Computed values

At the r2SCAN level, LaCrSe3 [Pnma] (at 300 K) shows a lattice thermal conductivity κL in the a direction of 2.3 W/m-K, a LTC along the b-axis of 4.8 W/m-K and a c-axis lattice thermal conductivity of 2.2 W/m-K.
At the r2SCAN level, CuMg2(PO4)2 [P-1, No. 2] (at 600 K) shows a lattice thermal conductivity κL in the a direction of 7.1 W/m-K, a LTC along the b-axis of 5.9 W/m-K and a c-axis lattice thermal conductivity of 5.1 W/m-K.
At the r2SCAN level, La3MnAlS7 [P63] (at 600 K) shows a κph of 1.0 W/m-K, an isotopically pure lattice thermal conductivity of 1.0 W/m-K, a lattice thermal conductivity at a grain size of 100 nm of 0.85 W/m-K, a lattice thermal diffusivity αL of 0.58 mm²/s, a volumetric specific heat at constant volume of 1.76 MJ/(m³ K) and an anharmonic phonon linewidth as a percentage of phonon frequency (weighted by heat capacity) of 5.4.
At the r²SCAN+U level, NbV2O6 [P1, No. 1] (at 300 K) shows a κph of 8.9 W/m-K, an isotopically pure lattice thermal conductivity of 8.9 W/m-K, a lattice thermal conductivity at a grain size of 100 nm of 5.8 W/m-K, a lattice thermal diffusivity αL of 3.3 mm²/s, a volumetric specific heat at constant volume of 2.66 MJ/(m³ K) and an anharmonic phonon linewidth as a percentage of phonon frequency (weighted by heat capacity) of 1.7.
At the r²SCAN+rVV10 level, MgBe2Te3 [Cc, No. 9] (at 600 K) shows a lattice thermal conductivity κL in the a direction of 7.0 W/m-K, a LTC along the b-axis of 6.5 W/m-K and a c-axis lattice thermal conductivity of 6.9 W/m-K.
According to r2SCAN, La2Si2O7 [P1, No. 1] (at 600 K) has a κph of 1.3 W/m-K, an isotopically pure lattice thermal conductivity of 1.3 W/m-K, a lattice thermal conductivity at a grain size of 100 nm of 1.2 W/m-K, a lattice thermal diffusivity αL of 0.48 mm²/s, a volumetric specific heat at constant volume of 2.76 MJ/(m³ K) and an anharmonic phonon linewidth as a percentage of phonon frequency (weighted by heat capacity) of 4.2.
At the r2SCAN level, LiH2AsO4 [Pna21, No. 33] (at 300 K) shows a lattice thermal conductivity κL in the a direction of 1.7 W/m-K, a LTC along the b-axis of 2.1 W/m-K and a c-axis lattice thermal conductivity of 1.9 W/m-K.
At the r²SCAN+rVV10 level, GeSbSe [Pnna, No. 52] (at 600 K) shows a κph of 0.92 W/m-K, an isotopically pure lattice thermal conductivity of 0.93 W/m-K, a lattice thermal conductivity at a grain size of 100 nm of 0.69 W/m-K, a lattice thermal diffusivity αL of 0.67 mm²/s, a volumetric specific heat at constant volume of 1.38 MJ/(m³ K) and an anharmonic phonon linewidth as a percentage of phonon frequency (weighted by heat capacity) of 3.2.
According to r2SCAN, Na4P3 [Cmcm, No. 63] (at 300 K) (remark: metallic, and in good metals electrons carry most of the heat; the lattice part leaves out scattering by electrons, so may be too high) has a κph of 1.4 W/m-K, an isotopically pure lattice thermal conductivity of 1.4 W/m-K, a lattice thermal conductivity at a grain size of 100 nm of 1.3 W/m-K, a lattice thermal diffusivity αL of 0.81 mm²/s, a volumetric specific heat at constant volume of 1.77 MJ/(m³ K) and an anharmonic phonon linewidth as a percentage of phonon frequency (weighted by heat capacity) of 3.4.
At the r2SCAN level, CrTeS [F-43m, No. 216] (at 600 K) (remark: metallic, and in good metals electrons carry most of the heat; the lattice part leaves out scattering by electrons, so may be too high) shows a κph of 0.80 W/m-K, an isotopically pure lattice thermal conductivity of 0.80 W/m-K, a lattice thermal conductivity at a grain size of 100 nm of 0.71 W/m-K, a lattice thermal diffusivity αL of 0.45 mm²/s, a volumetric specific heat at constant volume of 1.79 MJ/(m³ K) and an anharmonic phonon linewidth as a percentage of phonon frequency (weighted by heat capacity) of 6.8.
Measurements on ZnIn2Te4 (I-4) find a thermal conductivity of 2.1 W/(m K) (300 K). According to r²SCAN+rVV10, ZnIn2Te4 [I-4, No. 82] (at 300 K) has a κph of 3.5 W/m-K, an isotopically pure lattice thermal conductivity of 3.6 W/m-K, a lattice thermal conductivity at a grain size of 100 nm of 2.1 W/m-K, a lattice thermal diffusivity αL of 2.9 mm²/s, a volumetric specific heat at constant volume of 1.20 MJ/(m³ K) and an anharmonic phonon linewidth as a percentage of phonon frequency (weighted by heat capacity) of 1.0.
According to r2SCAN, YPdAs [Pnma, No. 62] (at 300 K) (remark: metallic, and in good metals electrons carry most of the heat; the lattice part leaves out scattering by electrons, so may be too high) has a κph of 2.0 W/m-K, an isotopically pure lattice thermal conductivity of 2.0 W/m-K, a lattice thermal conductivity at a grain size of 100 nm of 1.5 W/m-K, a lattice thermal diffusivity αL of 0.98 mm²/s, a volumetric specific heat at constant volume of 2.07 MJ/(m³ K) and an anharmonic phonon linewidth as a percentage of phonon frequency (weighted by heat capacity) of 2.3.
At the r²SCAN+rVV10 level, RhOF [Pmmn, No. 59] (at 600 K) shows a lattice thermal conductivity κL in the a direction of 53 W/m-K, a LTC along the b-axis of 20 W/m-K and a c-axis lattice thermal conductivity of 2.7 W/m-K.
According to r²SCAN+U, CoAs2O6 [P-31m, No. 162] (at 600 K) has a κph of 9.0 W/m-K, an isotopically pure lattice thermal conductivity of 9.0 W/m-K, a lattice thermal conductivity at a grain size of 100 nm of 6.8 W/m-K, a lattice thermal diffusivity αL of 2.4 mm²/s, a volumetric specific heat at constant volume of 3.74 MJ/(m³ K) and an anharmonic phonon linewidth as a percentage of phonon frequency (weighted by heat capacity) of 2.0.
According to r2SCAN, RbDy(SO4)2 [Pnna, No. 52] (at 300 K) has a κph of 1.8 W/m-K, an isotopically pure lattice thermal conductivity of 1.8 W/m-K, a lattice thermal conductivity at a grain size of 100 nm of 1.5 W/m-K, a lattice thermal diffusivity αL of 0.89 mm²/s, a volumetric specific heat at constant volume of 2.01 MJ/(m³ K) and an anharmonic phonon linewidth as a percentage of phonon frequency (weighted by heat capacity) of 2.2.
According to r2SCAN, KCaBe2(BO3)2F [P-31c, No. 163] (at 300 K) has a κph of 4.6 W/m-K, an isotopically pure lattice thermal conductivity of 4.6 W/m-K, a lattice thermal conductivity at a grain size of 100 nm of 3.7 W/m-K, a lattice thermal diffusivity αL of 1.9 mm²/s, a volumetric specific heat at constant volume of 2.40 MJ/(m³ K) and an anharmonic phonon linewidth as a percentage of phonon frequency (weighted by heat capacity) of 2.3.